Crystal; Symmetry; Case; Method; Result; expt.
cubic LiMgPdSn; F4̄3m, cubic; -; r2SCAN; intrinsic resistivity at 300 K 8.3 μΩ cm; -
trigonal CsRb₂Cl₃; P3̄m1, trigonal; -; r2SCAN; "ρ_calc 3.52 g/cm³; cohesive energy Ec 3.22 eV per atom"; -
monoclinic Ba₂NbO₂F₅; Cc, monoclinic; -; r2SCAN; formation enthalpy -3.75 eV per atom; -
hexagonal CaCuP; P6₃/mmc, hexagonal; -; LDA; theoretical band gap Eg 0.00 eV; CaCuP (hexagonal, planar Cu-P sheets, P63/mmc): band gap 0.9 eV (film, optical transmission and reflection)
tetragonal ordered Ge₀.₂₅Si₀.₇₅; P4̄m2, tetragonal; under +1.5% shear between [110] and [001]; PBEsol; "lowest zone-center optical phonon frequency (negative if imaginary) 113.5 cm-1; average lattice thermal conductivity at 300 K 65.01 W m-1 K-1; phonon thermal conductivity κph in the plane normal to c at 300 K 68.70 W m-1 K-1; c-axis κ_lat at 300 K 57.64 W m-1 K-1; mean κ_lat of the monoisotopic crystal at T = 300 K 71.81 W m-1 K-1"; Ge0.25Si0.75 (alloy, amorphous): thermal conductivity 0.76 W/(m K) (298 K, sputtered film, out-of-plane), thermal conductivity 0.76 W/(m K) (film, differential 3-omega), thermal conductivity 0.76 W/(m K) (298 K, cross-plane, sputtered film)
trigonal lithium zirconium nitride; P3̄m1, trigonal; -; r2SCAN, with faces that PET-OMat relaxed and DFT didn't; formation energy ΔEf of a 5 nm nanocrystal, based on slabs optimized with a machine-learning force field alone -1.246 eV per atom; -
Ba2Bi; I4/mmm; -; r2SCAN; intrinsic resistivity at 300 K 116.7 μΩ cm; -
NaLi2As; Imm2; -; r2SCAN; formation enthalpy -0.68 eV per atom; -